Simulation summary

DFT (r2SCAN) gives AgRhSe₂ in No. 12 an effective electron mass at 17° to the a direction of 0.22 m₀, an electron effective mass at 17° from c* of 0.24 m₀ and an electron effective mass along b of 0.25 m₀. HSE06+SOC gives the GaAs₀.₂₅Sb₀.₇₅/Al₀.₇₅Ga₀.₂₅Sb heterojunction, coherently strained to (001)-oriented GaSb a CBM of the second layer relative to the first layer of 0.736 eV, a VBM of the first layer relative to the second layer of 0.289 eV, a theoretical band gap of the first layer of 0.325 eV and a theoretical band gap of the second layer of 1.35 eV. optB88-vdW gives ordered Hf₀.₅Ti₀.₅Te₂ in No. 10 (remark: without LO-TO splitting) a highest Γ-point phonon frequency of 227 cm-1. DFT (r2SCAN) predicts that γ-Mg₂O₄Si (-3.6% biaxial strain in the (001) plane) has a mean atomic volume of 8.9 Å^3/atom. Experimentally, unstrained Mg2O4Si (Fd-3m) has a volume of 9.36 Å³/atom (diffraction). MACE-MPA-0 (machine-learned potential) gives TaNiSi in P-62m a lowest zone-center optical phonon frequency (negative if imaginary) of 91.93 cm-1. DFT (r2SCAN) predicts that La2GaAl in P21/m has a plasma frequency of 2.41 eV, a v_F,rms of 3.09 ×10⁵ m/s, a bulk resistivity × electron mean free path of 29.9 ×10⁻¹⁶ Ω m², a lowest plasma frequency ω_p of 2.07 eV, a largest principal value of ω_p of 2.81 eV and a resistivity scaling figure of merit ρλ for the best axis of 21.6 ×10⁻¹⁶ Ω m². DFT (r2SCAN) gives O₁₃V₆ in No. 12 an elongation of the crystal's equilibrium form of 1.16, a particle flatness (Wulff model) of 1.88, a relative area of the most exposed facet family in the Wulff construction of 50 %, a Wulff-shape surface energy Σγ_hkl A_hkl/ΣA_hkl of 0.63 J m-2, a formation energy of a 5 nm nanoparticle of -2.523 eV/atom and an equilibrium crystal shape (ECS) sphericity Ψ of 0.79. HSE06+SOC gives Ca₂Ir₂Si in No. 15 an intrinsic Seebeck coefficient along the direction of highest electrical conductivity at 300 K of -6 uV/K, an intrinsic Seebeck coefficient along the direction of highest electrical conductivity at 600 K of -12 uV/K, an intrinsic Seebeck coefficient along the direction of highest electrical conductivity at 900 K of -15 uV/K, a Seebeck coefficient S of the undoped material at 300 K along the axis of second-highest conductivity of 3 uV/K, a Seebeck coefficient S of the undoped material at 600 K along the axis of second-highest conductivity of 5 uV/K and a Seebeck coefficient S of the undoped material at 900 K along the axis of second-highest conductivity of 10 uV/K. DFT (r2SCAN) predicts that AlCoPt₂ in No. 139 has a d_NN(Pt–Al) of 2.66 Å and a d_NN(Pt–Co) of 2.66 Å. DFT (r2SCAN) predicts that C₂Cr₂Mn in No. 63 has a bulk elastic modulus of 221 GPa. DFT (PBEsol) predicts that KSb in No. 14 has a length of lattice vector a of 7.126 Å, a unit-cell parameter b of 6.942 Å and a cell parameter along the c axis of 13.296 Å. Experiment gives it a = 7.156, b = 6.917, c = 13.355 Å (diffraction, on the paper's own axes). r2SCAN+SOC gives C₈H₁₄B₂F₈N₂ in No. 14 an energy separation of the spin-split valence bands of 0.00 meV, a valence-band spin-splitting coefficient α of 0.00 eV Å, a spin splitting of the conduction band of 0.00 meV and a spin-splitting coefficient α_CB of 0.00 eV Å. DFT (r2SCAN) predicts that Ir₂Ni₅Zn in No. 42 has a C11 of 386 GPa, a C12 of 174 GPa, a C13 of 182 GPa, a C22 of 360 GPa, a C23 of 128 GPa and a C33 of 357 GPa. r2SCAN+rVV10 gives La₂RhTe in No. 166 a colour parameter L* of 69, an a* (CIELAB colour) of 0.00, a b* of -7 and a metric chroma C*_ab of 7. DFT (r2SCAN) predicts that Ca₂Ga₂Ru in No. 71 has a C44 of 31.3 GPa, a C55 of 7.5 GPa and a C66 of 73.3 GPa. DFT (r2SCAN) predicts that Li₄Pa₃S₈ in No. 5 has a mean atomic volume of 24.1 Å^3/atom. r2SCAN+U predicts that F₁₂KLi₃Mn₄ in No. 204 has a largest magnetic moment from the spin density integrated over an atomic sphere of 4.26 μ_B and a min E(other magnetic orders) − min E(altermagnetic orders) of -6.7 meV per magnetic atom. DFT (r2SCAN) gives Ag₂Sr₃Zn₂ in No. 12 a visible light transmission (VLT) through a 10 nm film of 43 %, a width of the hyperbolic frequency range of 0.00 eV and a mean ε2 over 800–2500 nm (interband only, no Drude term) of 35. DFT (r2SCAN) gives PtRhV in No. 63 an electric field gradient V_zz at V of 0.39 ×10²¹ V/m², an asymmetry parameter of the electric field gradient at V of 0.04, an unsigned quadrupole coupling constant (QCC) of V of 0.491 MHz, a frequency of the uppermost V NQR line of 0.105 MHz and an electric field gradient V_zz at Rh of -1.76 ×10²¹ V/m². rev-vdW-DF2 predicts that FIrS in No. 156 has a bulk elastic modulus of 59 GPa. r2SCAN+SOC gives n-type conduction in Br₂Tl in No. 52 a 300 K Seebeck coefficient when doped to 1e+18 carriers per cubic centimeter of -432 uV/K, a 300 K Seebeck coefficient when doped to 1e+19 carriers per cubic centimeter of -240 uV/K, a 300 K Seebeck coefficient when doped to 1e+20 carriers per cubic centimeter of -94 uV/K and a 300 K Seebeck coefficient when doped to 1e+21 carriers per cubic centimeter of -52 uV/K. DFT (r2SCAN) predicts that A15 Mo3Ge in Pm-3n (remark: doubtful: two programs disagree under PBEsol) has a D(E) averaged from about 0.4 eV below to about 0.4 eV above E_F of 0.484 states/eV per atom. DFT (r2SCAN) predicts that AlO₁₂Pu₃Rb₂ in No. 166 has a d_NN(Al–O) of 1.89 Å, a d_NN(Pu–O) of 1.90 Å and a d_NN(Rb–O) of 3.22 Å. r2SCAN+rVV10 gives BrCl₈Pa₂ in No. 12 a hole effective mass along [001] of 6.8 m₀ and a hole effective mass along a* of 46 m₀. r2SCAN+U predicts that BaCuFeO₅Y in No. 99 has a root mean square atomic displacement (Ba, ∥ c, 298 K) of 0.095 Å, an rms vibrational amplitude of barium in a direction perpendicular to c at 298 K of 0.079 Å, a root mean square atomic displacement (Y, ∥ c, 298 K) of 0.076 Å, an rms vibrational amplitude of yttrium in a direction perpendicular to c at 298 K of 0.066 Å, a root mean square atomic displacement (Cu, ∥ c, 298 K) of 0.091 Å and an rms vibrational amplitude of copper in a direction perpendicular to c at 298 K of 0.059 Å. DFT (r2SCAN) predicts that NTi₄ in No. 221 has a Bader volume averaged over Ti sites of 15.0 Å3 and a Bader volume averaged over N sites of 12.0 Å3. DFT (r2SCAN) gives AgSr₅Zn₄ in No. 123 a bulk elastic modulus of 29 GPa. HSE06+D3 gives AgH₄NSe₄W in No. 82 a mass per unit volume of 5.095 g/cm³, a ⟨d_NN⟩ of 1.765 Å, a length of lattice vector a of 8.262 Å, a cell parameter along the c axis of 5.974 Å and a mean first-shell distance at the Se site of 2.331 Å. DFT (r2SCAN) gives CsHg₂Li₂RbSe₄ in No. 35 an E_f of -1.03 eV/atom. DFT (r2SCAN) gives Cu₁₅Nb₂Se₂₀V₃ in No. 111 an electron occupation of the 3d subshell per copper atom of 9.7, a mean energy of the filled copper 3d states measured from the valence band edge of -2.44 eV, an electron occupation of the 4d subshell per niobium atom of 4.2, a mean energy of the filled niobium 4d states measured from the valence band edge of -3.30 eV, an electron occupation of the 3d subshell per vanadium atom of 3.9 and a mean energy of the filled vanadium 3d states measured from the valence band edge of -2.51 eV. MACE-MPA-0 (machine-learned potential) gives a copper-on-silver substitution (site 3 of 3) in Ag₆SnZn₆ in No. 12 (1 in 12) a substitutional energy of 0.23 eV. G0W0 with the Bethe-Salpeter equation (from r2SCAN) predicts that Be2GeS4 in I-42m (remark: estimated for the indirect exciton, with the direct one at 4.09 eV) has a theoretical E_g^opt (G0W0+BSE) of 3.44 eV.